Computed values

C15 YIr2 (Fd-3m) by B3LYP => mean atomic volume 18.4 Å³ per atom [expt.: volume = 17.75 Å³/atom (diffraction)]
Ag3UCl8 (C222) by r²SCAN+U shifted to the HSE06 gap => theoretical E_onset − Eg 0.06 eV, direct absorption onset at α = 10 μm⁻¹ 3.66 eV, direct optical absorption coefficient α at λ = 589 nm 0.00 per μm, ideal solar cell efficiency for a 0.5 μm thick absorber with direct absorption only 12.8 %
MgZnO2 (P3m1), H interstitial defect, growth conditions giving the lowest defect formation energy by r²SCAN with HSE06 band edges (remark: further charges may be stable) => ΔEf(q = +1) with the Fermi energy at the VBM -0.94 eV, ΔEf(q = -1) with the Fermi energy at the VBM 5.93 eV
HfCuAg (I4mm) by GGA-PBEsol => mean atomic volume 16.3 Å³ per atom
LaAl (Cmcm) by revPBE => a-axis lattice constant 9.547 Å, lattice constant b 7.821 Å, lattice constant c 5.810 Å
Ba2CaB6O12 (R-3c), n-type conduction by r²SCAN + SOC => Seebeck coefficient at 300 K and a carrier concentration of 1e+18 cm⁻³ -422 μV/K, Seebeck coefficient at 300 K and a carrier concentration of 1e+19 cm⁻³ -230 μV/K, Seebeck coefficient at 300 K and a carrier concentration of 1e+20 cm⁻³ -78 μV/K
AlSiO3 (P-31m), +0.5% (0001) biaxial strain by r²SCAN0 => theoretical minimum direct band gap 8.330 eV
Mg6Ir2Zn (P42/mnm) by r2SCAN meta-GGA => D(EF) 0.28 per eV per atom
Sr2(CN2)F2 (P-3m1), at 300 kelvin by r2SCAN meta-GGA => frequency ω at which the normalized cumulative κL reaches 90% 158 cm-1
Cr3AlN2 (P63/mmc), with the lattice vectors of Ti3AlN2 by HSE06 hybrid DFT => density of electronic states g(E) within roughly 0.4 eV on either side of the Fermi level 0.268 states/eV per atom, DOS spin polarization near EF 10.14 %, largest local spin magnetic moment μ_spin 2.753 μB
Mg3Ni2Sn2 (R-3m) by r2SCAN meta-GGA => Vzz at the Ni nucleus 3.03 ×10²¹ V/m², ηQ(Ni) 0.00, magnitude of the Ni quadrupole coupling constant 11.8 MHz, frequency of the uppermost Ni NQR line 5.92 MHz, Vzz at the Sn nucleus 24.2 ×10²¹ V/m², ηQ(Sn) 0.00
Na2SeO4 (Fddd) by r2SCAN meta-GGA => E_above_hull 0.0 meV/atom, cohesive energy of the solid 3.78 eV/atom, theoretical density 3.25 g cm⁻³ [expt.: density = 3.213 g/cm³ (orthorhombic)]
Ti2O (Cmcm) by r2SCAN meta-GGA (remark: metallic, and in good metals electrons carry most of the heat) => electron thermal conductivity ke at 300 K (WF law) 24 W/m·K, K/G 1.87, longitudinal wave velocity 7.88 km/s, shear wave velocity 4.41 km/s, Debye velocity 4.91 km/s, Debye temperature 638 K, theoretical minimum κL 1.8 W/m·K
amorphous Co64Ta20Hf16 by r2SCAN meta-GGA (remark: a learned potential made the glass) => mass per unit volume 12.4 g cm⁻³
RbNb2PS10 (Pc), at 300 kelvin by r2SCAN meta-GGA => a-axis κph within one 100 nm crystallite 0.27 W/m·K, κL along b in a single 100 nm grain 0.23 W/m·K, c-axis lattice thermal conductivity of a single 100 nm grain 1.1 W/m·K
Mg2CdBr6·12H2O (R-3) by r²SCAN+rVV10 => effective mass of conduction electrons within the a–b plane 0.55 m0, electron m* (∥ c) 0.51 m0
Zn3GaRhO6 (R3m) by r2SCAN meta-GGA => Vzz at the Ga nucleus -2.10 ×10²¹ V/m², ηQ(Ga) 0.00, magnitude of the Ga quadrupole coupling constant 8.68 MHz, frequency of the uppermost Ga NQR line 4.34 MHz, Vzz at the Rh nucleus -3.69 ×10²¹ V/m², ηQ(Rh) 0.00
ZrSnSe4 (Cmc21), isolated sheet, 1L nanosheet by DFT-LDA => E_vac − E_CBM 4.31 eV
amorphous In–Se (18 at.% In and 82 at.% Se) by r²SCAN+rVV10 (remark: a learned potential made the glass) => density (d) 4.790 g cm⁻³, modulus of elasticity in tension 19.403 GPa, average atomic coordination 2.743, average bond length 2.555 Å, formation energy per atom -0.184 eV/atom
C12H11CdN5O6 (P-1) by r²SCAN + SOC => band gap Eg including spin-orbit coupling (r2SCAN) 3.16 eV
SmOsSi3 (I4mm) by r2SCAN meta-GGA => mean atomic volume 17.6 Å³ per atom
Zr3Ni20B6 (Fm-3m) by r2SCAN meta-GGA => imaginary dielectric function ε2(633 nm) 23
KNa3Np2S6 (C2/m) by r2SCAN meta-GGA => first-neighbor distance r(Np–S) 2.55 Å, first-neighbor distance r(Na–S) 2.81 Å, first-neighbor distance r(K–S) 3.06 Å
InAl2Sb3 (Cc), at 300 kelvin by r²SCAN+rVV10 => a-axis phonon thermal conductivity κph 16 W/m·K, lattice thermal conductivity along the b axis 15 W/m·K, lattice part of the thermal conductivity along c 15 W/m·K
CuScS2 (P2/m) by r2SCAN meta-GGA => E_above_hull 0.0 meV/atom, cohesive energy of the solid 4.95 eV/atom, theoretical density 3.95 g cm⁻³
C10H12CuN6S2 (P21/c) by r²SCAN+rVV10 => mean atomic volume 10.6 Å³ per atom
ZrRuCoAl (F-43m) by GGA-PBEsol (remark: without LO-TO splitting) => highest-frequency Γ mode without LO–TO splitting 299 cm-1
ErPO4 (I41/amd), Ca on Er's site by r²SCAN with HSE06 band edges (remark: further charges may be stable) => PL FWHM (300 K, electron capture, initial charge 0) 0.77 eV
PtNi7 (Fm-3m) by EAM (force field) => lowest zone-center optical phonon frequency (negative if imaginary) 103.5 cm-1
Ga4NP3 (P3m1) by PET-OMAD-S (machine-learned potential) => mean atomic volume 17.8 Å³ per atom
amorphous silicon-tellurium-selenium (30 at.% Si, 50 at.% Te and 20 at.% Se) by r²SCAN+rVV10 (remark: a learned potential made the glass; its conductivities tend to be high) => Cahill–Pohl κ_min at 300 K 0.24 W/m·K, high-temperature k_min from the Cahill model 0.24 W/m·K, speed of sound (longitudinal) 2.22 km/s, transverse elastic wave velocity 1.22 km/s
amorphous Zr-Hf-La-O-N (cation ratio Zr:Hf:La = 84:10:6, N/(N+O) = 0.08) by r²SCAN+rVV10 (remark: a learned potential made the glass; this method failed its lab check; its conductivities tend to be low) => κAF(300 K) 0.944 W/m·K, Dth at 300 K 0.386 mm²/s